{"formula": "CuCo3(PO4)4", "sg": "Pm", "case": "at 300 K", "xc": "r²SCAN+U", "phonon thermal conductivity [W/m-K]": 3.4, "κL (isotopically pure) [W/m-K]": 3.4, "lattice thermal conductivity κL for 100 nm grains [W/m-K]": 2.8, "phonon thermal diffusivity [mm²/s]": 1.4, "constant-volume volumetric heat capacity ρc_v [MJ/(m³ K)]": 2.41, "heat-capacity-weighted phonon–phonon linewidth in per cent of frequency": 2.1}
{"formula": "barium yttrium oxide (BaY₂O₄)", "sg": "Cmcm", "case": "300 K", "xc": "r2SCAN meta-GGA", "phonon thermal conductivity [W/m-K]": 7.1, "κL (isotopically pure) [W/m-K]": 7.1, "lattice thermal conductivity κL for 100 nm grains [W/m-K]": 4.7, "phonon thermal diffusivity [mm²/s]": 3.2, "constant-volume volumetric heat capacity ρc_v [MJ/(m³ K)]": 2.23, "heat-capacity-weighted phonon–phonon linewidth in per cent of frequency": 2.2, "experiment": "BaY2O4 (orthorhombic, Pnma): thermal conductivity = 3.1 W/(m K) (298 K)"}
{"formula": "aluminium sulphide (Al₂S₃)", "sg": "R-3c", "case": "300 K", "xc": "r2SCAN meta-GGA", "κL along a [W/m-K]": 9.4, "phonon thermal conductivity along b [W/m-K]": 9.4, "LTC along the c-axis [W/m-K]": 13}
{"formula": "Ruddlesden-Popper Ba₃Zr₂S₇", "sg": "P4₂/mnm", "case": "300 K", "xc": "r²SCAN+rVV10", "κL along a [W/m-K]": 1.2, "phonon thermal conductivity along b [W/m-K]": 1.2, "LTC along the c-axis [W/m-K]": 0.68, "experiment": "thermal conductivity = 1.06 W/(m K) (in the basal plane, 295 K), thermal conductivity = 0.45 W/(m K) (along c, 295 K, time-domain thermoreflectance)"}
{"formula": "Ca₃(SeO₄)(TeO₃)₂", "sg": "P2₁", "case": "300 K", "xc": "r2SCAN meta-GGA", "κL along a [W/m-K]": 0.56, "phonon thermal conductivity along b [W/m-K]": 1.1, "LTC along the c-axis [W/m-K]": 0.96}
{"formula": "Cd4ZnTe5", "sg": "R3m", "case": "at 300 K", "xc": "r²SCAN+rVV10", "κL along a [W/m-K]": 3.8, "phonon thermal conductivity along b [W/m-K]": 3.8, "LTC along the c-axis [W/m-K]": 3.5}
{"formula": "Y₄OsBr₄", "sg": "C2/c", "case": "300 K", "xc": "r²SCAN+rVV10", "phonon thermal conductivity [W/m-K]": 1.7, "κL (isotopically pure) [W/m-K]": 1.7, "lattice thermal conductivity κL for 100 nm grains [W/m-K]": 1.3, "phonon thermal diffusivity [mm²/s]": 1.2, "constant-volume volumetric heat capacity ρc_v [MJ/(m³ K)]": 1.41, "heat-capacity-weighted phonon–phonon linewidth in per cent of frequency": 1.8}
{"formula": "GaMoO₄", "sg": "I4₁md", "case": "300 K", "xc": "r²SCAN+U", "phonon thermal conductivity [W/m-K]": 12, "κL (isotopically pure) [W/m-K]": 12, "lattice thermal conductivity κL for 100 nm grains [W/m-K]": 7.6, "phonon thermal diffusivity [mm²/s]": 4.2, "constant-volume volumetric heat capacity ρc_v [MJ/(m³ K)]": 2.87, "heat-capacity-weighted phonon–phonon linewidth in per cent of frequency": 1.7}
{"formula": "Bi2CuPtO6", "sg": "P21/c", "case": "at 600 K", "xc": "r2SCAN meta-GGA", "κL along a [W/m-K]": 3.7, "phonon thermal conductivity along b [W/m-K]": 2.8, "LTC along the c-axis [W/m-K]": 2.5}
{"formula": "Zr2O(AsO4)2", "sg": "Cmce", "case": "at 600 K", "xc": "r2SCAN meta-GGA", "κL along a [W/m-K]": 1.9, "phonon thermal conductivity along b [W/m-K]": 2.1, "LTC along the c-axis [W/m-K]": 1.8}
{"formula": "ZnMnTi₂O₆", "sg": "R3", "case": "600 K", "xc": "r²SCAN+U", "phonon thermal conductivity [W/m-K]": 3.1, "κL (isotopically pure) [W/m-K]": 3.2, "lattice thermal conductivity κL for 100 nm grains [W/m-K]": 2.6, "phonon thermal diffusivity [mm²/s]": 0.87, "constant-volume volumetric heat capacity ρc_v [MJ/(m³ K)]": 3.62, "heat-capacity-weighted phonon–phonon linewidth in per cent of frequency": 6.8}
{"formula": "IrIn3", "sg": "Pnma", "case": "at 600 K", "xc": "r2SCAN meta-GGA", "remark": "metallic, and in good metals electrons carry most of the heat; the lattice part leaves out scattering by electrons, so may be too high", "phonon thermal conductivity [W/m-K]": 1.1, "κL (isotopically pure) [W/m-K]": 1.1, "lattice thermal conductivity κL for 100 nm grains [W/m-K]": 0.93, "phonon thermal diffusivity [mm²/s]": 0.56, "constant-volume volumetric heat capacity ρc_v [MJ/(m³ K)]": 1.97, "heat-capacity-weighted phonon–phonon linewidth in per cent of frequency": 5.1}